Computed values

Crystal  Space group  Functional  Result  experiment
rock-salt ScSb  Fm-3m  DFT-LDA  N(E) within ~0.2 eV of EF 0.188 states/eV per atom; average Fermi velocity 6.907 10⁵ m/s; isotropically averaged Drude plasma energy 3.160 eV; (ρλ)_avg over directions 34.91 10⁻¹⁶ Ω m²  -
ZnTe  F-43m  DFT (PBEsol)  average volume per atom 28 Å³/atom  volume = 28.08 Å³/atom (diffraction)